First-principles data

Calculations on RbTlCrO4 (Pnma) with r²SCAN+rVV10 yield a net magnetic moment of 0.00 μB/atom.
With PET-OMAD-S (machine-learned potential), we obtain for Cu3Sc2GaO6 (C2/m) a volume of 12.0 Å³/atom.
Calculations on LiMo6S8 (R-3, #148) (wavelength: 555, thickness: 200) with PBEsol yield a least plasma energy over polarisations of 1.71 eV, a ratio of the second-greatest to the greatest of the three principal plasma energies of 0.88, a reflectance at 555 nm of 42 %, a plasmonic quality −ε1/ε2 at 555 nm of 0.00, a lightness L* of 71 and a redness a* of 0.00.
With r²SCAN+rVV10, we obtain for LiAuO2 (C2/m, #12) a density of 8.89 g/cm³ and a cohesive energy of 3.75 eV/atom.
Calculations on CuPt-ordered Ga2AsP with r2SCAN yield a density of 4.74 g/cm³, an energy above competing phases of 10 meV/atom and a cohesive energy of 3.46 eV/atom.
With PBEsol, we obtain for ScGaN2 (R-3m, #166) (at the lattice parameters of ScInN2) a mean distance to the nearest neighbour of 2.268 Å and a mean distance from the Ga site to its 6 nearest neighbours of 2.256 Å.
With PBEsol, we obtain for B1 NaF (at 6 GPa) (remark: without LO-TO splitting) a highest zone-center phonon frequency of 306 cm-1. Experimentally, NaF (Fm-3m) at ambient pressure has a highest zone-centre phonon of 250.5 cm⁻¹.
With r2SCAN, we obtain for YCdSn (I4/mmm, #139) a formation energy of -0.60 eV/atom.
Calculations on zinc-blende BeSe (F-43m) (-0.75% uniaxial strain along [111]) with PET-OMAD-S+D3(BJ) (machine-learned potential) yield a mean lattice thermal conductivity at 300 K of 122.1 W/(m K), a lattice thermal conductivity across the c axis at 300 K of 121.5 W/(m K), a lattice thermal conductivity along the c axis at 300 K of 123.5 W/(m K) and a mean lattice thermal conductivity at 300 K with a single isotope of each element of 261.2 W/(m K).
With r²SCAN+rVV10, we obtain for K5Cu3Br9 (Cm, #8) a density of 3.68 g/cm³, an energy above competing phases of 49 meV/atom and a cohesive energy of 3.07 eV/atom.
Calculations on LuAsO3 (R-3c) with PBEsol yield a formation energy of -2.07 eV/atom.
Calculations on Fe2VO5 (I41/amd) with a learned potential, which relaxed it where DFT didn't yield a volume, as a learned potential alone relaxes it of 12.16 Å³ per atom, a formation energy, as a learned potential alone relaxes it of -1.936 eV per atom and an energy above rivals, as a learned potential alone relaxes it of 93 meV per atom.